DFT results

Within DFT (PBEsol), the (010) surface of Mn2Ta2O7 [C2/m] (8.9 Å film) (remark: not the ground state) is found to have a theoretical bandgap of 1.53 eV.
Within r²SCAN+U, Tm3CrO6 [R-3] is found to have a heat of formation of -3.68 eV/atom.
Within r2SCAN meta-GGA, NiIrSb [P4/nmm] is found to have a plasma frequency ωp of 3.22 eV, an rms band velocity at the Fermi level of 7.01 ×10⁵ m/s, a ρ0λ product of 34.1 ×10⁻¹⁶ Ω m², an ωp,min of 2.79 eV, a maximum Drude plasma frequency of 3.41 eV and a resistivity–mean free path product along the best axis of 31.0 ×10⁻¹⁶ Ω m².
carlinite (thallium(I) sulfide) (geometry optimized at the r²SCAN+rVV10 level) was studied in evGW0, where its theoretical bandgap equals 1.61 eV. Measurements on it find a band gap of 1.12 eV (anti-CdI2-type superstructure, optical absorption).
Within r2SCAN meta-GGA, Ta3MoZn8 [P3m1] is found to have an average Bader volume of Ta of 16.6 Å3, an average Bader volume of Mo of 17.7 Å3 and an average Bader volume of Zn of 13.0 Å3.
Sr2Hf3S8 [C2/m] (T/K = 300) was studied in r²SCAN+rVV10, where its κph ∥ a equals 3.0 W/(m·K), its lattice contribution to the b-axis thermal conductivity equals 3.3 W/(m·K) and its c-axis lattice thermal conductivity equals 4.3 W/(m·K).
Mg3Rh3Ge [R-3m] was studied in r2SCAN meta-GGA (remark: metallic, and in good metals electrons carry most of the heat), where its Pugh's ratio B/G equals 1.82, its longitudinal speed of sound equals 5.68 km s⁻¹, its S-wave velocity VS equals 3.20 km s⁻¹, its average acoustic velocity equals 3.56 km s⁻¹, its ΘD equals 421 K and its lower limit of lattice thermal conductivity equals 1.1 W/(m·K).
C2H2N6 [P21/c] was studied in r²SCAN+rVV10, where its electron effective mass along a direction 15° from [001] equals 4.1 m_e, its me* along b equals 6.0 m_e and its me* (15° from a*) equals 12 m_e.
Within GW (G₀W₀@r²SCAN), orthorhombic magnesium tin nitride is found to have a theoretical direct band gap of 2.55 eV, a Z_VBM of 0.75, a spectral weight of the quasiparticle peak at the CBM of 0.80, a theoretical fundamental gap including spin–orbit effects of 2.56 eV and a theoretical minimum vertical band gap in the presence of SOC of 2.56 eV. Experiment gives MgSnN2 (alloy, Fm-3m) a band gap of 2.3 eV.
Within r2SCAN meta-GGA, Y2CoRh [P4/mmm] is found to have a resistivity–mean free path product along the worst axis of 28.7 ×10⁻¹⁶ Ω m² and a current spin polarization of 20 %.
LiHg2InSe2S2 [C2] ((1,1) superlattice) was studied in DFT (PBEsol), where its directionally averaged hole effective mass (harmonic mean) equals 0.220 m_e.
an A15 V3Co(110) slab (spin polarisation off) was studied in r2SCAN meta-GGA, where its work function Φ equals 4.10 eV.
A neutral Sr-on-Pd antisite (7-fold site) in Sr3Pd8Au [C2/m] (36-atom cell, from the pure elements) was studied in GAM (remark: doubtful: it includes the strain energy of another functional's geometry), where its formation enthalpy equals 1.85 eV.
Y4Rh7As6 [Im-3m] was studied in r2SCAN meta-GGA, where its plasma frequency ωp equals 2.82 eV, its rms band velocity at the Fermi level equals 3.60 ×10⁵ m/s and its ρ0λ product equals 22.9 ×10⁻¹⁶ Ω m².
Sr3Ni2Sn4 [C2/m] was studied in r2SCAN meta-GGA, where its shortest Ni–Sn bond length equals 2.52 Å, its shortest Sr–Ni bond length equals 3.37 Å and its shortest Sr–Sn bond length equals 3.39 Å.
Within r²SCAN+rVV10, LiAuIn2Te4 [I-42m] is found to have a heat of formation of -0.48 eV/atom.
Within r2SCAN meta-GGA, Na3TlI4 [Cmmm] is found to have a low-frequency dielectric constant of 9.6.
Oxygen vacancy diffusion in yttrium oxide (bixbyite, charge state +2) was studied in CCSD(T) embedded in RPA+ (remark: not checked against measurements), where its Em (third-shortest jump, 3.12 Å) equals 0.58 eV.
Within r2SCAN meta-GGA, YFeCoB2 [I-4m2] is found to have a CIE L* of 71, an a* value of -1, a b* value of 11 and a colour coordinate C* (CIELAB) of 11.
Ba2Sr2Sn15 [R-3m] was studied in r2SCAN meta-GGA, where its unsigned quadrupole coupling constant (QCC) of Sr equals 24.3 MHz and its frequency of the uppermost Sr NQR line equals 4.05 MHz.
PrMo2Si2C [P4/mmm] was studied in r²SCAN+rVV10 (remark: 4f moments left out), where its net spin moment equals 0.00 μ_B/atom.
Within r2SCAN meta-GGA, Li2SrCr2Se5 [P2/c] is found to have a ρ of 4.68 g/cm^3, an E_compound − E_competing phases of 52 meV per atom and a cohesive energy per atom of 3.77 eV/atom.
Within HSE06 hybrid DFT, Ta2TiCo9 [P-3m1] is found to have a theoretical bandgap of 0.00 eV.
Within r2SCAN meta-GGA, ZnInON [Pmc21] is found to have an unsigned quadrupole coupling constant (QCC) of In of 304 MHz, a frequency of the uppermost In NQR line of 48.9 MHz, a principal component of the electric field gradient at the oxygen site of 1.36 ×10²¹ V/m², an electric field gradient asymmetry η at the oxygen nucleus of 0.39, an unsigned quadrupole coupling constant (QCC) of O of 0.841 MHz and a frequency of the uppermost O NQR line of 0.245 MHz.